| crystal | space group | system | method | remark | result | measured |
|---|---|---|---|---|---|---|
| KNaAg<sub>2</sub>Se<sub>2</sub> | P-3m1 | - | LMBJ | - | calculated smallest direct gap 1.282 eV | - |
| LaVO3 | Imma | - | DFT-HSE06 | doubtful | calculated smallest direct gap 2.851 eV | - |
| bromoform (CHBr<sub>3</sub>) | P6<sub>3</sub> | - | r2SCAN+D3(BJ) | - | calculated smallest direct gap 3.991 eV | - |
| Rb5CuBiSb | R3m | - | ωB97X | - | calculated smallest direct gap 4.688 eV | - |
| CaTiN<sub>2</sub> | Pmmn | - | DFT (LDA) | - | calculated smallest direct gap 0.463 eV | - |
| C<sub>8</sub>H<sub>8</sub>O<sub>2</sub>Te<sub>2</sub> | P-1 | +1% isotropic strain within the (001) plane | DFT (LDA) | - | calculated smallest direct gap 0.799 eV | - |
| NaBa<sub>4</sub>CuC<sub>2</sub>O<sub>10</sub> | I-42m | at 3 GPa | MGGAC | - | calculated smallest direct gap 2.285 eV | - |
| ZnTiF<sub>6</sub> | Fm-3m | at 4 GPa | DFT-r2SCAN | - | calculated smallest direct gap 4.578 eV | - |
| Rh2O3(II)-type Ga<sub>2</sub>O<sub>3</sub> | - | +2% uniaxial deformation along [001] | evGW0@PBEsol | - | calculated smallest direct gap 4.506 eV | unstrained Ga2O3 (β, C2/m): smallest direct gap = 4.9 eV (ARPES) |
| Pb<sub>2</sub>Sn<sub>2</sub>SeTe<sub>3</sub> | R3m | -1% isotropic strain within the (0001) plane | r2SCAN+SOC | - | calculated smallest direct gap 0.401 eV | - |
| Ba<sub>5</sub>OSe<sub>4</sub> | Immm | - | DFT-HSE06 | - | calculated smallest direct gap 2.893 eV | - |
| Zn3CdSSe2Te | P1 | +0.8% uniaxial strain along [001] | DFT-HSE06 | - | calculated smallest direct gap 1.981 eV | - |
| Cs2NaYCl6 | Fm-3m | - | DFT-PBEsol | - | calculated smallest direct gap 5.043 eV | - |
| SrPbF<sub>6</sub> | R-3 | [1-100], [11-20] shear strain component = +4.5% | DD-r2SCANH+SOC | - | calculated smallest direct gap 10.20 eV | - |
| GeF<sub>4</sub> | I-43m | at 2 GPa | DD-RSH-CAM | - | calculated smallest direct gap 13.42 eV | - |
| Al<sub>6</sub>As<sub>5</sub>Sb | P3m1 | - | PBE0-1/3 | - | calculated smallest direct gap 2.743 eV | - |
| Cu3SbSe4 | I-42m | - | HISS | doubtful | calculated smallest direct gap 0.259 eV | band gap = 0.31 eV (300 K, reported gaps scatter widely, probably defects, absorption) |
| CsNa2Au3Sb2 | R-3m | - | DFT-HSE06 | - | calculated smallest direct gap 1.016 eV; median energy of the optical transitions 2.934 eV | - |
| SrCaYAgSe<sub>4</sub> | P2/m | +1.6% isotropic strain within the (001) plane | PBE0 | - | calculated smallest direct gap 2.956 eV | - |
| Cu<sub>2</sub>SO<sub>3</sub> | P2<sub>1</sub>/c | - | DFT-PBEsol | - | calculated smallest direct gap 1.656 eV | - |
| ilmenite-type ZnSnO<sub>3</sub> | - | [11-20], [0001] shear strain component = +0.75% | TASK | - | calculated smallest direct gap 3.117 eV | unstrained ZnSnO3 (R-3): band gap = 3.7 eV (powder, optical absorption) |
| zincblende CdSe | F-43m | -1% isotropic strain within the (110) plane | DFT-r2SCAN | - | calculated smallest direct gap 1.023 eV | unstrained CdSe (sphalerite, F-43m): band gap = 1.7 eV (300 K, direct) |
| Sr<sub>2</sub>CuO<sub>2</sub>I | R-3m | - | DFT-HSE06 | - | calculated smallest direct gap 4.156 eV | - |
| CsLuO<sub>2</sub> | P6<sub>3</sub>/mmc | - | DFT-HSE06 | - | calculated smallest direct gap 4.415 eV | - |